Calculated properties

Compound; Space group; System; Theory; Result; experiment
NbP; P-6m2; -; GGA-PBEsol; "lowest optical phonon at the zone centre (negative if imaginary) 344.3 cm⁻¹; mean linear thermal expansion coefficient at 300 K 5.213 10⁻⁶/K; mean Grüneisen parameter at 300 K 1.322; heat capacity at constant pressure at 300 K 43.34 J/(mol K); entropy at 298.15 K 42.88 J/(mol K)"; -
defect chalcopyrite CdGa2S4; I-4; at 1.5 GPa; GGA-PBEsol; "lowest optical phonon at the zone centre (negative if imaginary) 82.58 cm⁻¹; mean linear thermal expansion coefficient at 300 K 7.193 10⁻⁶/K; mean Grüneisen parameter at 300 K 0.592; heat capacity at constant pressure at 300 K 157.01 J/(mol K); entropy at 298.15 K 210.42 J/(mol K)"; CdGa2S4 (I-4) at ambient pressure: heat capacity = 162 J/(mol K) (300 K), standard entropy = 226.1 J/(mol K) (298 K, heat capacity integration)
β-tin elemental silicon (Si); -; -; GGA-PBEsol; "lowest optical phonon at the zone centre (negative if imaginary) 124.3 cm⁻¹; mean linear thermal expansion coefficient at 300 K 11.83 10⁻⁶/K; thermal expansion coefficient along the c axis at 300 K 25.88 10⁻⁶/K; mean Grüneisen parameter at 300 K 1.644; heat capacity at constant pressure at 300 K 22.92 J/(mol K); entropy at 298.15 K 26.02 J/(mol K)"; "Si (Fd-3m): linear thermal expansion coefficient = 2.6 10⁻⁶/K (300 K), Grüneisen parameter = 0.44 (single crystal, 300 K); Si (diamond, Fd-3m): linear thermal expansion coefficient = 2.49 10⁻⁶/K, heat capacity = 20 J/(mol K) (300 K), standard entropy = 4.497 cal/(mol K) (298 K)"
ilmenite CdSnO3; R-3; -; GGA-PBEsol; "lowest optical phonon at the zone centre (negative if imaginary) 104.1 cm⁻¹; mean linear thermal expansion coefficient at 300 K 7.434 10⁻⁶/K; mean Grüneisen parameter at 300 K 1.219; heat capacity at constant pressure at 300 K 100.90 J/(mol K); entropy at 298.15 K 110.85 J/(mol K)"; -
α-silver gallate (AgGaO2); -; -; PET-OMAD-S (machine-learned potential); "lowest optical phonon at the zone centre (negative if imaginary) 80.09 cm⁻¹; mean linear thermal expansion coefficient at 300 K 9.150 10⁻⁶/K; thermal expansion coefficient across the c axis at 300 K 11.67 10⁻⁶/K; thermal expansion coefficient along the c axis at 300 K 4.113 10⁻⁶/K; mean Grüneisen parameter at 300 K 1.410; heat capacity at constant pressure at 300 K 81.16 J/(mol K)"; -
half-Heusler NiLuSb; -; -; PET-OMAD-S (machine-learned potential); "lowest optical phonon at the zone centre (negative if imaginary) 156.0 cm⁻¹; mean linear thermal expansion coefficient at 300 K 11.22 10⁻⁶/K; mean Grüneisen parameter at 300 K 1.738; heat capacity at constant pressure at 300 K 73.17 J/(mol K); entropy at 298.15 K 112.32 J/(mol K)"; -
Al2CuRh; P4/mmm, no. 123; -; PET-OMAD-S (machine-learned potential); "lowest optical phonon at the zone centre (negative if imaginary) 133.3 cm⁻¹; mean linear thermal expansion coefficient at 300 K 14.53 10⁻⁶/K; mean Grüneisen parameter at 300 K 2.306; heat capacity at constant pressure at 300 K 93.32 J/(mol K); entropy at 298.15 K 114.16 J/(mol K)"; -
PbFBr; P4/nmm, no. 129; -; PET-OMAD-S (machine-learned potential); "lowest optical phonon at the zone centre (negative if imaginary) 42.20 cm⁻¹; mean linear thermal expansion coefficient at 300 K 34.56 10⁻⁶/K; mean Grüneisen parameter at 300 K 2.255; heat capacity at constant pressure at 300 K 77.43 J/(mol K); entropy at 298.15 K 132.84 J/(mol K)"; -
O3-RhNaO2; -; -; PET-OMAD-S (machine-learned potential); "lowest optical phonon at the zone centre (negative if imaginary) 172.6 cm⁻¹; mean linear thermal expansion coefficient at 300 K 14.97 10⁻⁶/K; mean Grüneisen parameter at 300 K 1.745; heat capacity at constant pressure at 300 K 80.20 J/(mol K); entropy at 298.15 K 72.32 J/(mol K)"; -
tetragonal lead(II) titanate (PbTiO3); -; -; GGA-PBEsol; "lowest optical phonon at the zone centre (negative if imaginary) 89.34 cm⁻¹; mean linear thermal expansion coefficient at 300 K 0.260 10⁻⁶/K; mean Grüneisen parameter at 300 K 0.013; heat capacity at constant pressure at 300 K 101.80 J/(mol K); entropy at 298.15 K 124.15 J/(mol K)"; linear thermal expansion coefficient = -6.63 10⁻⁶/K (298 to 763 K, mean coefficient of the unit-cell volume), heat capacity = 106 J/(mol K) (single crystal, 298 K, DSC over 298-1273 K), standard entropy = 111.9 J/(mol K) (macedonite, 298.15 K)
α-ditantalum carbide (Ta2C); -; at 9 GPa; PET-OMAD-S (machine-learned potential); "lowest optical phonon at the zone centre (negative if imaginary) 124.1 cm⁻¹; mean linear thermal expansion coefficient at 300 K 4.969 10⁻⁶/K; thermal expansion coefficient across the c axis at 300 K 5.408 10⁻⁶/K; thermal expansion coefficient along the c axis at 300 K 4.090 10⁻⁶/K; mean Grüneisen parameter at 300 K 1.657; heat capacity at constant pressure at 300 K 58.65 J/(mol K)"; "Ta2C (P-3m1) at ambient pressure: linear thermal expansion coefficient = 7.8 10⁻⁶/K; Ta2C (hexagonal, P-3m1) at ambient pressure: heat capacity = 60.9 J/(mol K) (298 K)"
Al2Ti; Cmcm, no. 63; -; GGA-PBEsol; "lowest optical phonon at the zone centre (negative if imaginary) 173.1 cm⁻¹; mean linear thermal expansion coefficient at 300 K 10.74 10⁻⁶/K; mean Grüneisen parameter at 300 K 1.484; heat capacity at constant pressure at 300 K 68.91 J/(mol K); entropy at 298.15 K 72.84 J/(mol K)"; -